titanium palladium silicide TiPdSi (Pnma); DFT (r2SCAN); shear modulus: 94 GPa; E-modulus: 241 GPa
Fe-Rh-Al compound FeRh₃Al₂ (P4/mmm); DFT (r2SCAN); shear modulus: 106 GPa; E-modulus: 273 GPa; Poisson ratio (ν): 0.29; mass per unit volume: 8.73 g cm⁻³; bulk modulus (K): 216 GPa; universal anisotropy factor AU: 0.20
RhS4 (P21/c); r²SCAN+rVV10; shear modulus: 16.7 GPa; E-modulus: 43.8 GPa; Poisson ratio (ν): 0.31; mass per unit volume: 4.01 g cm⁻³; bulk modulus (K): 33.2 GPa; universal anisotropy factor AU: 9.7
Ti-Zn-Ga compound Ti₂Zn₃Ga₃ (Pmmm); DFT (r2SCAN); shear modulus: 80.2 GPa; E-modulus: 196 GPa; Poisson ratio (ν): 0.22; mass per unit volume: 7.06 g cm⁻³; bulk modulus (K): 118 GPa; universal anisotropy factor AU: 0.01
Lu3Mg2GaHf2O12 (I41/acd); DFT (r2SCAN); shear modulus: 79 GPa; E-modulus: 203 GPa
TaTe4 (P4/ncc); r²SCAN+rVV10; shear modulus: 26.0 GPa; E-modulus: 64.9 GPa; Poisson ratio (ν): 0.25; mass per unit volume: 7.76 g cm⁻³; bulk modulus (K): 42.8 GPa; universal anisotropy factor AU: 1.2
FeO(O₂)(SO₄) (P1̄); r²SCAN+rVV10; shear modulus: 13.8 GPa; E-modulus: 33.4 GPa; Poisson ratio (ν): 0.21; mass per unit volume: 2.82 g cm⁻³; bulk modulus (K): 15.0 GPa; universal anisotropy factor AU: 4.8
rhombohedral LaCuO₃; DFT (r2SCAN); shear modulus: 67.9 GPa; E-modulus: 180 GPa; Poisson ratio (ν): 0.33; mass per unit volume: 7.24 g cm⁻³; bulk modulus (K): 176 GPa; universal anisotropy factor AU: 0.49
Ca-Cu-Ag compound CaCu₄Ag (F4̄3m); DFT (r2SCAN); shear modulus: 35.1 GPa; E-modulus: 94.3 GPa; Poisson ratio (ν): 0.34; mass per unit volume: 7.44 g cm⁻³; bulk modulus (K): 99.5 GPa; universal anisotropy factor AU: 0.02
mercury cadmium sulfide HgCdS₄ (P2₁/c); r²SCAN+rVV10; shear modulus: 18 GPa; E-modulus: 50 GPa
InS (C2/m); r²SCAN+rVV10; shear modulus: 20.4 GPa; E-modulus: 51.4 GPa; Poisson ratio (ν): 0.26; mass per unit volume: 5.20 g cm⁻³; bulk modulus (K): 21.9 GPa; universal anisotropy factor AU: 5.1; vs expt.: InS (orthorhombic, Pnnm): density 5.2 g/cm³ (298 K)
kesterite Cu2CdGeS4 (I-4); r²SCAN+rVV10; shear modulus: 29 GPa; E-modulus: 77 GPa
Y2Pd3AgSi4 (P-4m2); DFT (r2SCAN); shear modulus: 48.5 GPa; E-modulus: 130 GPa; Poisson ratio (ν): 0.34; mass per unit volume: 6.84 g cm⁻³; bulk modulus (K): 134 GPa; universal anisotropy factor AU: 0.15
SrC₂O₄·H₂O (P1̄); DFT (r2SCAN); shear modulus: 14.0 GPa; E-modulus: 36.8 GPa; Poisson ratio (ν): 0.31; mass per unit volume: 2.62 g cm⁻³; bulk modulus (K): 20.6 GPa; universal anisotropy factor AU: 15
La-Ru compound La₅Ru₂ (C2/c); DFT (r2SCAN); shear modulus: 14.1 GPa; E-modulus: 37.8 GPa; Poisson ratio (ν): 0.34; mass per unit volume: 7.06 g cm⁻³; bulk modulus (K): 39.2 GPa; universal anisotropy factor AU: 0.37
Mg-Zr-Rh compound Mg₂Zr₃Rh₃ (P6₃/mcm); DFT (r2SCAN); shear modulus: 36.0 GPa; E-modulus: 98.7 GPa; Poisson ratio (ν): 0.37; mass per unit volume: 7.24 g cm⁻³; bulk modulus (K): 127 GPa; universal anisotropy factor AU: 0.18
manganese tungsten silicide Mn₂WSi (P4/mmm); DFT (r2SCAN); shear modulus: 163 GPa; E-modulus: 412 GPa; Poisson ratio (ν): 0.26; mass per unit volume: 11.2 g cm⁻³; bulk modulus (K): 292 GPa; universal anisotropy factor AU: 0.02
lanthanum nickel oxide LaNiO₃ (P4/mbm); r²SCAN+U; shear modulus: 95.8 GPa; E-modulus: 244 GPa; Poisson ratio (ν): 0.27; mass per unit volume: 7.20 g cm⁻³; bulk modulus (K): 179 GPa; universal anisotropy factor AU: 0.02; vs expt.: LaNiO3 (R-3c): bulk modulus 188 GPa (powder, room-temperature measurement); LaNiO3 (rhombohedral, R-3c): density 7.219 g/cm³
SbTeBr (Pnma); r²SCAN+rVV10; shear modulus: 6 GPa; E-modulus: 16 GPa
Ni-Ir-Ga compound NiIrGa (P3m1); DFT (r2SCAN); shear modulus: 51.9 GPa; E-modulus: 145 GPa; Poisson ratio (ν): 0.40; mass per unit volume: 13.8 g cm⁻³; bulk modulus (K): 232 GPa; universal anisotropy factor AU: 11
titanium niobium antimonide TiNbSb (I4/mmm); DFT (r2SCAN); shear modulus: 39.5 GPa; E-modulus: 106 GPa; Poisson ratio (ν): 0.34; mass per unit volume: 7.40 g cm⁻³; bulk modulus (K): 107 GPa; universal anisotropy factor AU: 4.9
magnesium iridium boride Mg₁₀Ir₁₉B₁₆ (I4̄3m); DFT (r2SCAN); shear modulus: 69.3 GPa; E-modulus: 188 GPa; Poisson ratio (ν): 0.35; mass per unit volume: 11.4 g cm⁻³; bulk modulus (K): 213 GPa; universal anisotropy factor AU: 0.18
Zr-V-Ni compound Zr₂V₃Ni (R3̄m); DFT (r2SCAN); shear modulus: 48.3 GPa; E-modulus: 129 GPa; Poisson ratio (ν): 0.34; mass per unit volume: 6.85 g cm⁻³; bulk modulus (K): 131 GPa; universal anisotropy factor AU: 0.19
SrCaAu2Ga2 (P-3m1); DFT (r2SCAN); shear modulus: 28.3 GPa; E-modulus: 73.3 GPa; Poisson ratio (ν): 0.30; mass per unit volume: 7.89 g cm⁻³; bulk modulus (K): 54.4 GPa; universal anisotropy factor AU: 0.62